Simulation summary

hexagonal TiBeB (space group P-6m2) by r2SCAN+rVV10 -> crystallographic density Dx 3.87 g/cc, formation energy with respect to competing phases 102 meV per atom, atomization energy per atom 5.62 eV atom⁻¹, DOS(EF) 0.34 per eV per atom
CsPH2 (space group Amm2) by DFT (r2SCAN) -> total magnetic moment per atom 0.00 Bohr magnetons per atom
RbLiPb2Te3 (space group R3m), gap: HSE06, wavelength: 589, thickness: 500 by an independent-particle absorption spectrum (r2SCAN+rVV10, shifted to HSE06's gap) -> computed offset of the absorption edge above Eg 0.07 eV, polarization anisotropy of the absorption onset 0.00 eV
zincblende GaSb, +1.2% (001) biaxial strain by DFT (PBEsol) -> atomic volume 28.9 Å³ per atom
monoclinic TlGeBrCl2 (space group Cm) by r2SCAN+rVV10 (remark: without LO-TO splitting) -> highest phonon wavenumber at q = 0 (without LO–TO splitting) 225 cm^-1
PtCuAl (space group P3m1) by DFT (r2SCAN) -> density of electronic states g(E) within roughly 0.2 eV on either side of the Fermi level 0.414 states/eV per atom, avg. Fermi velocity vF 7.429 10⁵ m/s, Hill-averaged shear modulus GH 56.77 GPa, modulus of elasticity (Hill average) 152.8 GPa, elastic tensor component C11 229.2 GPa, elastic tensor component C12 124.4 GPa
cubic VWSi (space group F-43m) by DFT (PBEsol) -> ΔHf 0.56 eV atom⁻¹
rhombohedral B6P (space group R-3m), -1.2% (0001) biaxial strain by HSE06@PBE -> computed energy gap 3.31 eV; vs experimental value: unstrained B6P (rhombohedral, R-3m): band gap = 3.4 eV (298 K, indirect)
Ge3Si (space group P-4m2), -3% biaxial strain in the (001) plane by MACE-MPA-0 (machine-learned potential) -> strain energy Es 15.30 meV per atom, direction-averaged in-plane stress σip (positive for tension) -3.651 GPa
Pb2ZnWO6 (space group Pmn21) by r2SCAN+rVV10 -> atomic volume 13.2 Å³ per atom
crystal of SnSe grown at anion share 1 and a temperature of 450 °C, with sodium doping of 10^17.5 per cm³ by VASP (PBEsol) -> log10 of the hole concentration in cm⁻³ 19.97, log10(compensating charge concentration [cm^-3]) 12.66, dopant supersaturation -0.600 eV
monoclinic Li4Ge3Te6 (space group C2) by r2SCAN+rVV10 -> wavenumber of the lowest optical phonon at the Γ point 21 cm^-1, ω_max(Γ) with LO–TO splitting 312 cm^-1, average frequency of the IR-active modes 38 cm^-1
monoclinic Hf4V2O11 (space group C2/m) by DFT (PBE) -> crystallographic density Dx 7.24 g/cc, formation energy with respect to competing phases 135 meV per atom, atomization energy per atom 7.14 eV atom⁻¹, DOS(EF) 0.21 per eV per atom
tetragonal Li2CaSnS4 (space group I-42m) by DFT (r2SCAN) -> low-frequency dielectric constant 12.0
2H-SnS2 (space group P-3m1), -2% (0001) biaxial strain by PBE+rVV10L -> me* 0.42 m₀
PdPt (space group P63/mmc) by DFT (r2SCAN) -> ΔHf -0.02 eV atom⁻¹
rhombohedral NiS2O8 (space group R3) by DFT (r2SCAN) -> computed largest energy gap near the Fermi level 0.580 eV, computed E_gap (HOMO-LUMO) 0.580 eV
trigonal AgIn (space group P-3m1) by DFT (r2SCAN) (remark: without LO-TO splitting) -> highest phonon wavenumber at q = 0 (without LO–TO splitting) 152 cm^-1
hexagonal WO3 (space group P63) by DFT-LDA -> total magnetic moment per atom 0.00 Bohr magnetons per atom
monoclinic Y2TcRu2Al (space group C2/m) by DFT (PBEsol) -> crystallographic density Dx 7.93 g/cc, DOS(EF) 0.79 per eV per atom
hexagonal SiC (space group P-6m2), -1.5% (0001) biaxial strain by GFN1-xTB (tight binding) (remark: doubtful: it relaxed to a cell whose proportions differ from the given one's by over 8%) -> atomic volume 15.6 Å³ per atom; vs experimental value: unstrained SiC (R3m): volume = 10.33 Å³/atom (diffraction)
monoclinic Ca4CrSe5 (space group C2/m) by r2SCAN+rVV10 -> atomic volume 24.3 Å³ per atom
tetragonal TlNbO3 (space group P4mm) by r2SCANh -> total magnetic moment per atom 0.00 Bohr magnetons per atom
Lu2O2S (space group P-3m1), temperature: 300 by Boltzmann equation in PET-MAD, on a structure that the potential relaxed and DFT didn't -> κC/(κP + κC) at room temperature (phonon BTE, ML potential) 1 %, four-phonon scattering fraction for heat-carrying phonons at room temperature (BTE, MLIP) 5 %, thermal-conductivity-weighted median phonon mean free path at room temperature from the BTE with a machine-learning interatomic potential 56.0 nm